NaSr2UF8 [I4/mmm] / r2SCAN+U / ⟨V_Bader⟩(Na) 8.9 Å3 / ⟨V_Bader⟩(Sr) 16.2 Å3 / ⟨V_Bader⟩(U) 18.9 Å3 / ⟨V_Bader⟩(F) 15.7 Å3
Au3VTe4 [P-43m] / r2SCAN+rVV10 / energy above the ground-state hull 104 meV per atom / cohesive energy (E_coh) 3.44 eV/atom / ρ 8.12 g cm⁻³ / formation energy per atom including spin-orbit coupling -0.142 eV/atom
Hf2Nb2Mn6GaAl [P-3m1] / DFT (r2SCAN) / maximum local moment m_max 3.03 Bohr magnetons / saturation magnetization 0.00 T / magnitude of the spin polarization at the Fermi level 0.00 % / ferromagnetic stabilization energy relative to the lowest competing magnetic order -118 meV per magnetic atom
amorphous La0.53Zr0.4Ta0.07Ox / r2SCAN+rVV10 (remark: a learned potential made the glass) / harmonic heat capacity at 500 K 0.420 J/(g K) / harmonic heat capacity at 600 K 0.430 J/(g K)
CsNaCuAs [P21/m] / r2SCAN+rVV10 / effective mass of holes at 5° to the c-axis 0.69 m0 / hole effective mass along b 1.4 m0 / effective mass of holes at 5° to the bc-plane normal 2.0 m0
CaFeSi2O6 hedenbergite / B3LYP / bulk modulus B0 97 GPa; vs lab value: bulk modulus 118 GPa (single crystal, single-crystal X-ray P-V data to 9.97 GPa)
Ba2GdInSe5 [Cmc2_1] / r2SCAN+rVV10 / conduction-band effective mass 0.27 m0
ScGaN2 [Cm], (010) facet, 5.1 Å thick layer / DFT-PBEsol / surface electron affinity χ 2.90 eV
rubidium hydrogen sulfate [Pc] / DFT (r2SCAN) / electron effective mass along b 0.50 m0 / effective electron mass m*e (⊥ to that direction) 0.54 m0
CrPt2Al [P4/mmm] / r2SCAN+SOC / magnetic moment 0.00 μB per atom
HfNb2Si [Cmcm] / DFT (r2SCAN) / ρλ along the worst axis 23.5 ×10⁻¹⁶ Ω m²
CsRb2F3 [Immm] / DFT (r2SCAN) / electron effective mass mn* (density of states) 0.46 m0 / effective density of states for electrons at T = 300 K 7.8e+18 cm^-3 / energy separation to the next conduction band 1.44 eV / hole mass 1.9 m0 / valence-band density-of-states effective mass 10 m0 / NV (300 K) 8.1e+20 cm^-3
Y2Ag2Te3Se [Cm], electrons in the conduction band / HSE06 with spin–orbit coupling / maximum power factor divided by relaxation time at 300 K 6.5 ×10¹⁰ W/(m K² s) / maximum power factor divided by relaxation time at 600 K 22 ×10¹⁰ W/(m K² s) / maximum power factor divided by relaxation time at 900 K 44 ×10¹⁰ W/(m K² s)
Ra2ScNpO6 [Fm-3m] / r2SCAN+U / magnitude of the Np spin magnetic moment with spin-orbit coupling 1.71 Bohr magnetons
KCeCl5 [C2/c] / r2SCAN+rVV10 / single-crystal elastic constant C11 22.2 GPa / single-crystal elastic constant C12 2.2 GPa / single-crystal elastic constant C13 16.1 GPa / single-crystal elastic constant C22 9.1 GPa / single-crystal elastic constant C23 12.2 GPa / single-crystal elastic constant C33 54.6 GPa
MgMn2O4 [I41/amd] / GW (G0W0 from r2SCAN) / theoretical E_gap 2.79 eV
RbTlGa2I4 [P2/m] / r2SCAN+rVV10 / hole effective mass along b 0.37 m0 / effective mass of holes at 5° to the c-axis 0.39 m0 / effective mass of holes at 5° to the bc-plane normal 0.44 m0
TaVMo6 [Cmmm] / DFT (r2SCAN) / Ta 5d PDOS at EF (states/eV/Ta atom) 0.24 / V 3d PDOS at EF (states/eV/V atom) 0.42 / Mo 4d PDOS at EF (states/eV/Mo atom) 0.37
η-TiNi3 / vdW-DF2 / stiffness matrix element C33 290 GPa / stiffness matrix element C44 67.5 GPa / stiffness matrix element C66 82.7 GPa
ScMgAl4 [F-43m] / DFT (r2SCAN) / theoretical E_gap 0.00 eV
Ag3Au2Zn2 [Immm] / DFT (r2SCAN) / Ag 4d PDOS at EF (states/eV/Ag atom) 0.042 / Au 5d PDOS at EF (states/eV/Au atom) 0.092 / Zn 3d PDOS at EF (states/eV/Zn atom) 0.005
ZrTiTe4 [C2/m] / r2SCAN+rVV10 / single-crystal elastic constant C46 -2.8 GPa
IrAu2Sn4 [C2/m] / DFT (r2SCAN) / electron occupation of the 5p subshell per tin atom 2.5 / band center ε_5p − EF of occupied Sn states -3.29 eV
ZrGeSiN4 [Imma], +1% equibiaxial strain in (001), other strain components zero / DFT (r2SCAN) / reciprocal of the direction-averaged inverse hole effective mass 0.758 m0 / energy difference ΔE with respect to the unstrained lattice 3.514 meV per atom / ⟨σ∥⟩ (tension positive) 5.540 GPa